[r2SCAN+rVV10] C15 LuRh2 (space group Fd-3m): atomisation energy per atom = 6.20 eV atom⁻¹
[r2SCAN+rVV10] Tl2HgSbS4 (space group C2): cell volume per atom = 25 Å3/atom
[r2SCAN+rVV10] RbBaPaS4 (space group I4mm): principal component of the electric field gradient at the rubidium site = -1.47 ×10²¹ V/m², η of the EFG at Rb = 0.00, magnitude of CQ(Rb) = 4.75 MHz, highest zero-field quadrupole resonance frequency of the Rb nuclei = 2.38 MHz, principal component of the electric field gradient at the barium site = -6.10 ×10²¹ V/m², η of the EFG at Ba = 0.00
[r2SCAN with HSE06 band edges] Hg2ZnS3 (space group Cmc21), S_Hg (remark: further charges may be stable): zero-phonon line (ZPL) for electron capture at q = +1 = 0.71 eV, Franck–Condon relaxation energy on electron trapping by the +1 charge state = 0.43 eV, mean energy of the phonons coupled to electron capture by a center of charge +1 = 20 meV, classical CC-diagram barrier to nonradiative electron trapping by a defect of charge +1 = 0.05 eV
[LDA] Li2Se2AsPS2 (space group Pm), 1 + 1 superlattice: bulk elastic modulus = 42 GPa
[r2SCAN] Mg2ZnO3 (space group Cmc21) (remark: signs depend on the cell's orientation): ionic Pockels tensor component r33^ion = 1.60 pm/V, ionic Pockels tensor component r13^ion = -0.79 pm/V, ionic Pockels tensor component r23^ion = -0.77 pm/V, ionic Pockels tensor component r51^ion = -0.54 pm/V, ionic Pockels tensor component r42^ion = -0.50 pm/V
[SevenNet-0 (machine-learned potential)] Sc2Ni8ZnAu (space group P-4m2), (2+2) SL: ΔEf = -0.4 eV atom⁻¹
[r2SCAN+SOC] (100) TaVSi surface (space group P4/nmm), 5.3-Å-thick slab: γ_surf = 2.9 J m⁻²
[r2SCAN+rVV10] PdGeSeS2 (space group C2/m): minimum germanium–sulfur bond distance d_min = 2.23 Å, minimum palladium–sulfur bond distance d_min = 2.34 Å, minimum germanium–selenium bond distance d_min = 2.38 Å
[BEEF-vdW] LiIn3As2S2 (space group P-4m2) (remark: doubtful: the result may have an error that comes from the set-up or the analysis; without LO-TO splitting): ω_max(Γ) = 382 cm^-1
[PBEsol] Fe3CoMn2 (space group P4/mmm) (remark: doubtful; without LO-TO splitting): ω_max(Γ) = 280 cm^-1
[r2SCAN] NaRaBS3 (space group C2/m): effective mass of holes in the b direction = 0.67 m_e, m* of holes at 9° from the a-axis = 1.2 m_e, hole effective mass at 9 degrees from the direction perpendicular to the ab plane = 15 m_e
[r2SCAN + spin-orbit coupling] InGeTe3 (space group R-3), electrons (remark: The undoped crystal's own electrons and holes change the coefficient by 10 μV/K or more up to 10¹⁹ per cm³ at 900 K, and the second set's often at heavier doping and lower temperature too. Those values hang on the gap, and on giving electrons and holes the same relaxation time. r2SCAN usually makes a gap too narrow. HSE06 gives these bands a gap of 0.95 eV): maximum PF/τ at 300 K = 16 ×10¹⁰ W/(m K² s), maximum PF/τ at 600 K = 34 ×10¹⁰ W/(m K² s), maximum PF/τ at 900 K = 44 ×10¹⁰ W/(m K² s)
[RPA+ on r2SCAN's orbitals] InP, S migration by the interstitial mechanism, zinc-blende, charge 0: three-dimensional diffusion barrier = 0.99 eV
[r2SCAN with HSE06 band edges] ordered Hg0.5Cd0.5O (space group C2/m), Va_Cd, equilibrated with the crystal's decomposition phases (remark: further charges may be stable; The perfect crystal gains by a distortion that a defect or a carrier set off in the larger supercell, so it is probably unstable at 0 K, and these numbers are for the undistorted form): formation energy (charge +2, Fermi level at VBM) = 4.21 eV, formation energy (charge +1, Fermi level at VBM) = 5.34 eV, formation energy (charge 0, Fermi level at VBM) = 4.83 eV, formation energy (charge -2, Fermi level at VBM) = 6.27 eV
[r2SCAN] ordered In0.5Ga0.5N (space group Pmc21), at T = 300 K: lattice thermal conductivity (κl) along [100] = 87 W m⁻¹ K⁻¹, lattice thermal conductivity along the b axis = 63 W m⁻¹ K⁻¹, κL along c = 70 W m⁻¹ K⁻¹
[r2SCAN] FeCuSn4 (space group I4/mcm): slope of ln(magnetic moment) vs. ln(volume) = 1.79, bulk modulus of elasticity = 71.5 GPa
[r2SCAN+rVV10] C12H32Cl2MgN4O6 (space group P-1): 2p orbital population per N atom (occupied states) = 2.9, normalized first moment of the occupied N 2p projected density of states about the VBM = -4.19 eV, 1s orbital population per H atom (occupied states) = 0.6, normalized first moment of the occupied H 1s projected density of states about the VBM = -5.08 eV, 2p orbital population per C atom (occupied states) = 2.8, normalized first moment of the occupied C 2p projected density of states about the VBM = -5.06 eV
[r2SCAN + spin-orbit coupling] PtIn6Si2O9 (space group Fm-3m), holes: maximum PF/τ at 300 K = 16 ×10¹⁰ W/(m K² s), maximum PF/τ at 600 K = 15 ×10¹⁰ W/(m K² s), maximum PF/τ at 900 K = 16 ×10¹⁰ W/(m K² s)
[r2SCAN+rVV10] Ba4Al4Ge3Si (space group P63/mmc): ΔEf = -0.6 eV atom⁻¹
[BEEF-vdW] A15 Cr3Si: aggregate shear modulus = 155 GPa, effective isotropic Young modulus Y = 385 GPa, Poisson's ratio (polycrystalline average) = 0.239, C11 = 484 GPa, C12 = 127 GPa, C13 = 127 GPa; vs measured: shear modulus 137 GPa, Young's modulus 350 GPa, Poisson's ratio 0.286, C11 415.5 GPa (single crystal, ultrasonic wave speeds), C12 98.7 GPa
[r2SCAN with HSE06 band edges] Zn4P6ON12 (space group I-43m), H_i: (+1/−1) defect level above the top of the valence band = 3.08 eV, (+1/−1) defect level below the bottom of the conduction band = 1.56 eV
[PBEsol] Sr2SeTe (space group R-3m): energy per atom referenced to the P4/mmm structure = -25.67 meV atom⁻¹
[vdW-DF2] Br (space group I4/mmm): cell volume per atom = 33 Å3/atom; vs measured: Br (Cmce): volume 33.99 Å³/atom (250 K, diffraction)
[r2SCAN] Fe4Co (space group I4/mmm): average QTAIM atomic volume of Fe = 11.5 Å3, average QTAIM atomic volume of Co = 11.9 Å3
[r2SCAN] Ag5SbS4 (space group Cmc21): cell volume per atom = 21 Å3/atom; vs measured: volume 20.80 Å³/atom (diffraction)
[r2SCAN] ScAgZn (space group P63/mmc): ΔEf = -0.3 eV atom⁻¹
[r2SCAN + spin-orbit coupling] K4OBr2 (space group I4/mmm), electrons: maximum PF/τ at 300 K = 2.7 ×10¹⁰ W/(m K² s), maximum PF/τ at 600 K = 7.3 ×10¹⁰ W/(m K² s), maximum PF/τ at 900 K = 13 ×10¹⁰ W/(m K² s)
[HSE06] zinc-blende ZnSe (space group F-43m): cell volume per atom = 23 Å3/atom; vs measured: volume 22.76 Å³/atom (diffraction)
[r2SCAN] TiCrRhGa (space group F-43m): magnetization = 0.77 T, spin polarization P at the Fermi energy = 28 %
[HSE06] RaPtBr5Cl (space group Cm): calculated electronic band gap = 2.1 eV
[r2SCAN+rVV10] amorphous 41.8La2O3·42.6SiO2·15.6ZrO2 (remark: a learned potential made the glass): Cahill-Pohl lower limit to the thermal conductivity at 300 K = 0.79 W m⁻¹ K⁻¹, high-temperature limit of the Cahill-Pohl minimum thermal conductivity = 0.86 W m⁻¹ K⁻¹, longitudinal sound velocity vl = 4.70 km s⁻¹, shear wave velocity = 2.34 km s⁻¹